crystal; space group; case; method; remark; result; experimental value
Sr2SiS4; Pnma; -; r2SCAN+rVV10; -; "mean net atomic charge of Sr from Bader analysis 1.57 e; mean net atomic charge of Si from Bader analysis 2.71 e; mean net atomic charge of S from Bader analysis -1.46 e"; -
Hf1 N2 O1 Zr1; I4mm; p-type conduction; HSE06 with spin–orbit coupling; -; "Seebeck coefficient S at T = 600 K and doping concentration 1e+18 cm⁻³ 740 μV K⁻¹; Seebeck coefficient S at T = 600 K and doping concentration 1e+19 cm⁻³ 541 μV K⁻¹; Seebeck coefficient S at T = 600 K and doping concentration 1e+20 cm⁻³ 343 μV K⁻¹; Seebeck coefficient S at T = 600 K and doping concentration 1e+21 cm⁻³ 148 μV K⁻¹"; -
triclinic CuWO4(0 0 1); -; -; BEEF-vdW, on RPBE's structures; relaxed again to a c axis 14% longer than its try's; "BEEF-vdW hydrogen adsorption energy E_ads -1.31 eV; BEEF-vdW chlorine adsorption energy E_ads 0.86 eV; BEEF-vdW adsorption energy difference (H minus Cl) -2.17 eV"; -
Hf3NbCN2; I4mm; -; GGA-PBEsol; -; formation energy from the elements -1.26 eV/atom; -
Cu1 Fe3 O12 Sr4; Im-3m; -; r2SCAN+U; -; theoretical band gap Eg 0.00 eV; -
Mg6 Mn1 O8; Fm-3m; +0.5% uniaxial strain along [001]; r²SCAN; -; max. atomic spin moment ms 2.662 μB; -
O5 V2; Cc; Mo_{V}, site 4a at 0.2 0.27 0.71; HSE; further charges may be stable; "(+/0) donor level above the valence band 2.60 eV; donor ionization energy (+/0) 0.38 eV"; -
As4 Cd1 Ga4 Se1; R3m; at 300 K; r²SCAN; -; "frequency ω at which the normalized cumulative κL of 100 nm grains reaches 50% 78 cm-1; frequency ω at which the normalized cumulative κL of 100 nm grains reaches 90% 147 cm-1"; -
Hf2 La2 O5 Se2; I4/mmm; -; r²SCAN; -; formation energy from the elements -3.37 eV/atom; -
Pd1 Se1; P42/m; -; HSE06 with spin–orbit coupling; -; "largest principal hole effective mass 1.5 m_e; effective hole mass for density of states calculations 1.9 m_e; effective density of states in the valence band at 300 K 6.7e+19 per cm³"; -
Rb2Mn(SeO4)2·6H2O; P21/c; -; r2SCAN+U; -; "Vzz(Rb) 1.82 ×10²¹ V/m²; ηQ(Rb) 0.65; unsigned quadrupole coupling constant (QCC) of Rb 5.88 MHz; highest ν_NQR(Rb) 3.14 MHz; Vzz(Mn) -2.88 ×10²¹ V/m²; ηQ(Mn) 0.39"; -
La3 O1 Sn1; Pm-3m; -; r2SCAN+rVV10; -; "modulus of rigidity 38.7 GPa; Young's modulus of elasticity 99.6 GPa; Poisson's ratio ν 0.29; density 7.17 g/cm³; inverse volume compressibility 77.6 GPa; universal elastic anisotropy (AU) 0.08"; -
LaNi2Zn5; -; (010) film, about 7 Å thick (on the ordered crystal's own axes), with Hg for the outermost Zn; HSE; -; theoretical band gap Eg 0.00 eV; -
Al2 La1 Zn1; Pnma; -; r²SCAN; -; "Vzz(La) 2.72 ×10²¹ V/m²; ηQ(La) 0.08; unsigned quadrupole coupling constant (QCC) of La 13.5 MHz; highest ν_NQR(La) 2.90 MHz; Vzz(Zn) -2.18 ×10²¹ V/m²; ηQ(Zn) 0.85"; -
B1 C1 Ta2; Cmcm; -; r²SCAN; -; "plasma frequency 5.10 eV; Fermi velocity vF (rms) 6.02 ×10⁵ m/s; product of resistivity and mean free path 12.6 ×10⁻¹⁶ Ω m²; smallest intraband plasma frequency 4.94 eV; ωp,max 5.30 eV; ρλ product along the best axis 12.3 ×10⁻¹⁶ Ω m²"; -
Mo3 O12 Y2(1 0 0); Pba2; terminated by O (out of 4 O), with O, a half-occupied layer of Y2Mo2O2, 3 O (out of 4 O) and O beneath; r²SCAN; -; outward shift δz of outer O atoms with respect to mid-slab 0.11 Å; -
P-3m1 PtSe2(0001) on C2/c Y2SiO5(20-1); -; -; r2SCAN+rVV10; -; "shortest distance across the interface 2.75 Å; potential step due to the interface dipole -0.02 eV"; -
Bi4 Sn1 Te7; P-3m1; p-type conduction; HSE06 with spin–orbit coupling; -; "Seebeck coefficient S at T = 900 K and doping concentration 1e+20 cm⁻³ 82 μV K⁻¹; Seebeck coefficient S at T = 900 K and doping concentration 1e+21 cm⁻³ 72 μV K⁻¹"; -
Cr1 O4 Sb1; I41md; 121Sb Mössbauer spectrum; r²SCAN; -; "Sb isomer shift δ (vs. InSb) 7.92 mm/s; eQV_zz(Sb) 2.72 mm/s; Vzz(Sb) -6.20 ×10²¹ V/m²; ηQ(Sb) 0.92"; -
Mg1 Si1; P21/m; -; r²SCAN; -; "per-atom electron population of the occupied Si(3p) states 3.7; centroid of the occupied Si 3p PDOS (EF = 0) -3.60 eV"; -
KYS2 (10-14)/copper indium diselenide (110); -; -; r2SCAN+rVV10; -; "work of interfacial separation 0.557 J/m^2; shortest distance across the interface 2.30 Å; potential step due to the interface dipole -1.43 eV"; -
Ba3 Mn1 O24 Sr5 Ti7; Cm; -; r2SCAN+U; -; elastic stiffness C46 -7.0 GPa; -
FePt2Cr2Te4; P3m1; -; r²SCAN; -; incompressibility 32 GPa; -
C13H22N2O; P-1; -; r2SCAN+rVV10; -; "per-atom electron population of the occupied C(2p) states 2.9; occupied C 2p band center relative to the valence band maximum -4.56 eV; per-atom electron population of the occupied H(1s) states 0.7; occupied H 1s band center relative to the valence band maximum -4.88 eV; per-atom electron population of the occupied O(2p) states 4.7; occupied O 2p band center relative to the valence band maximum -3.15 eV"; -
Cl1 O3 Se1 Tb1; Pnma; -; r2SCAN shifted to the HSE06 gap; 4f levels left out; "absorption threshold for vertical transitions at α = 1 μm⁻¹ 6.12 eV; theoretical blueshift of the absorption onset from the bandgap 0.08 eV; absorption threshold for vertical transitions at α = 10 μm⁻¹ 6.14 eV; direct contribution to the absorption coefficient at 589 nm 0.00 per μm; ideal PCE at 0.5 μm absorber thickness (direct transitions only) 0.0 %"; -
O4 Sn1 Zn2; Cmmm; Al_{Sn}, in the growth that favours it most; r2SCAN with HSE06 band edges; -; "E_f(q = +1, EF = E_VBM) 2.40 eV; E_f(q = 0, EF = E_VBM) 1.81 eV; E_f(q = -1, EF = E_VBM) 2.93 eV"; -
C14H8Fe2N6O4S4; P-1; at 4 GPa; HSE06+D3; -; "a-axis lattice constant 7.436 Å; unit-cell edge length b 8.033 Å; unit cell dimension c 8.201 Å; density 2.279 g/cm³; average distance from each atom to its closest neighbor 1.256 Å; shortest bond length from Fe to its first coordination sphere 1.736 Å"; C14H8Fe2N6O4S4 (P-1): a = 7.395, b = 8.274, c = 9.153 Å (single crystal, 273 K, single-crystal X-ray diffraction, on the paper's own axes)
Al2 Cu4 Zr3; C2/m; -; r²SCAN; -; "elastic stiffness C44 71.9 GPa; elastic stiffness C55 45.6 GPa; elastic stiffness C66 54.0 GPa; elastic stiffness C15 -13.6 GPa; elastic stiffness C25 6.6 GPa; elastic stiffness C35 -11.2 GPa"; -
Ag2 Ca1 Si2(1 1 0); I4/mmm; -; r²SCAN; -; E_surf 1.05 J/m^2; -
Cu1 Si2 V1; P4/nmm; -; r²SCAN; -; cell volume per atom 12.5 Å³/atom; -
Ac3 In1 O6; Cmc21; -; r²SCAN; -; "energy above the ground-state hull 30 meV atom⁻¹; atomisation energy per atom 6.17 eV/atom; density 8.17 g/cm³; ΔEf with SOC -3.162 eV/atom"; -
Sc3PdGa3; C2/m; -; r²SCAN; -; ρλ along the worst axis 46.6 ×10⁻¹⁶ Ω m²; -